Task: estimate the r²SCAN result for WCr4Ga (F-43m).
Answer: minimum Cr–Cr interatomic distance 2.37 Å, first-neighbor distance r(Cr–Ga) 2.78 Å and first-neighbor distance r(W–Cr) 2.78 Å

Task: estimate the r²SCAN result for monoclinic Sr2SnO(PO4)2 (No. 15) (at 600 K).
Answer: cutoff frequency for 50% of the phonon heat transport in 100 nm grains 86 cm^-1 and cutoff frequency for 90% of the phonon heat transport in 100 nm grains 616 cm^-1

Task: estimate the HSE result for tetragonal BaMg2P2 (No. 139).
Answer: calculated energy band gap 1.3 eV

Q: What does r²SCAN give for Gd3OsO7 (Amm2)?
A: The average phonon frequency of the Gd atoms is 128 cm^-1, the average phonon frequency of the Os atoms is 196 cm^-1 and the average phonon frequency of the O atoms is 412 cm^-1.

Task: estimate the r²SCAN result for an orthorhombic Co3NiCu3(010) slab (No. 44) (7.0 Å film).
Answer: net magnetic moment μ 0.9 μB per atom

Q: What does HSE give for maricite NaNiPO4 (No. 62)?
A: The calculated minimum direct band gap is 5.04 eV.

Task: estimate the r²SCAN result for Cr6GaAs (R-3) (remark: The state that began with all its spins parallel has lost its moments, and lies 110 meV per spin above this order in r2SCAN, which is far less than parallel spins do in the model. So its spins don't follow the model, and none of these values can be relied on).
Answer: site-averaged Cr spin moment (incl. induced contributions) 3.28 μB

Q: What does r²SCAN give for Heusler Pd2MnAl (Fm-3m)?
A: The mean on-site force constant Φii of Pd is 100 N/m, the mean on-site force constant Φii of Mn is 137 N/m and the mean on-site force constant Φii of Al is 97 N/m.

Q: What does GGA-PBEsol give for trigonal InAl5As3P3 (No. 156)?
A: The B0 is 76 GPa.

Task: estimate the r2SCAN+rVV10 with HSE06 band edges result for P on Si's site in Cu2SiTe3 (Cc) (in the growth that favours it most).
Answer: ΔEf(q = +1) with the Fermi energy at the VBM 2.05 eV and ΔEf(q = -1) with the Fermi energy at the VBM 1.88 eV

Q: What does r²SCAN give for ScRuP (P-62m) (remark: metallic, and in good metals electrons carry most of the heat)?
A: The Pugh's ratio B/G is 1.70, the longitudinal wave velocity is 7.10 km/s, the vt is 4.08 km/s, the average sound velocity is 4.53 km/s, the ΘD is 548 K and the theoretical minimum κL is 1.4 W/m-K.

Q: What does r²SCAN give for tetragonal Ta2Mo5 (No. 139)?
A: The second-order elastic constant C33 is 440.0 GPa, the second-order elastic constant C44 is 90.51 GPa, the Voigt-Reuss-Hill Poisson ratio ν_VRH is 0.314, the isotropic aggregate VP is 5.686 km/s, the speed of sound (shear waves, polycrystal) is 2.961 km/s and the Debye temperature from elastic constants is 389.7 K.

Task: estimate the r²SCAN result for monoclinic Ba2ZnGa3 (No. 8).
Answer: 4p orbital population per Ga atom (occupied states) 2.7 and centroid of the occupied Ga 4p PDOS (EF = 0) -1.93 eV

Q: What does diffusion Monte Carlo on cohesion (with LDA's fixed nodes, against r2SCAN) give for hexagonal Rb2Se2 (No. 189)?
A: The DMC correction to the cohesive energy is 0.07 eV/atom.

Q: What does r²SCAN give for monoclinic LaScGeO5 (No. 15)?
A: The mean La Bader volume is 18.7 Å3, the mean Sc Bader volume is 8.4 Å3, the mean Ge Bader volume is 7.9 Å3 and the mean O Bader volume is 14.6 Å3.

Q: What does r²SCAN give for ZrNb2B6 (P6/mmm)?
A: The elastic tensor component C11 is 597 GPa, the elastic tensor component C12 is 96.4 GPa, the elastic tensor component C13 is 172 GPa, the elastic tensor component C33 is 427 GPa and the elastic tensor component C44 is 239 GPa.

Q: What does r2SCAN+rVV10 give for monoclinic SrAl2O4 (no spin)?
A: The density is 3.60 g cm⁻³ and the cohesive energy per atom is 6.33 eV/atom.

Q: What does GGA-PBEsol give for a copper substitutional on hafnium (6-fold site) in tetragonal Hf3Si2 (No. 127) (1 in 18)?
A: The substitution energy E_sub is 3.0 eV.

Task: estimate the r²SCAN result for tetragonal Ni3RhPt12 (No. 123).
Answer: Rh atomic magnetic moment μ(Rh) 0.97 μB

Task: estimate the r2SCAN+U result for tetragonal Mn2FeF6 (No. 136).
Answer: site-averaged Mn spin moment (incl. induced contributions) 5 μB and site-averaged Fe spin moment (incl. induced contributions) 4 μB

Q: What does DFT-LDA give for monoclinic Mg6Ga3Si2Ge (No. 5) (-2.4% biaxial strain in the (001) plane, other dimensions held)?
A: The D(E) averaged from about 0.4 eV below to about 0.4 eV above EF is 0.206 states/eV per atom.

Task: estimate the r²SCAN result for K2CaZn2Te4 (C2/m) (on the lattice of K2CaCd2Te4).
Answer: static dielectric constant 13

Task: estimate the r²SCAN result for orthorhombic Sr2SnSi2 (No. 65).
Answer: bulk resistivity times mean free path along the axis where the product is largest 29.5 ×10⁻¹⁶ Ω m²

Q: What does r²SCAN give for orthorhombic Eu2Si5N8 (No. 31)?
A: The barrier height for polarisation switching, upper bound is 287 meV/atom, the upper bound on the theoretical polarization switching field is 116 MV/cm and the E_nonpolar − E_polar is 287 meV/atom.

Q: What does r2SCAN+rVV10 give for orthorhombic GeSbS (No. 52)?
A: The average electron effective mass is 0.45 m_0.

Q: What does r²SCAN give for BaCoZnGa2 (P4/mmm)?
A: The abs. cross section per particle volume (small sphere in water, 400–700 nm) is 11 μm²/μm³ and the abs. cross section per particle volume (small sphere in water, 700–1350 nm) is 3.0 μm²/μm³.

Q: What does GGA-PBEsol give for orthorhombic BaSi2 (+1% uniaxial strain along [001])?
A: The E_strain is 0.444 meV/atom and the uniaxial tensile stress (negative in compression) is 0.511 GPa.

Q: What does r²SCAN give for a neutral lanthanum-site vacancy in hexagonal LaPdHg (No. 189) (La-rich)?
A: The formation enthalpy is 3.1 eV.

Task: estimate the r2SCAN+rVV10 result for triclinic C10H6O2N2F6 (No. 2).
Answer: average QTAIM charge of C 0.77 e, average QTAIM charge of H 0.24 e, average QTAIM charge of O -1.22 e, average QTAIM charge of N -1.34 e and average QTAIM charge of F -0.67 e

Q: What does r²SCAN give for rhombohedral MnPt7 (No. 166)?
A: The B0 is 250 GPa.

Task: estimate the r²SCAN result for zircon-type HfSiO4.
Answer: ε_inf 3.70, minimum optical phonon frequency at q = 0 142 cm^-1, highest Γ-point phonon frequency including LO–TO splitting 1111 cm^-1 and mean wavenumber of the polar vibrational modes 290 cm^-1
Experimentally, HfSiO4 (phase not stated) has an electronic permittivity of 3.8.

Q: What does r2SCAN+D3(BJ) give for a sodium substitutional on cadmium in hawleyite (CdS) (1 in 16)?
A: The calculated max. energy gap near EF is 1.689 eV and the calculated energy separation between the highest filled and lowest empty states is 0.000 eV.
As measured, undoped CdS (F-43m) has a band gap of 2.5 eV.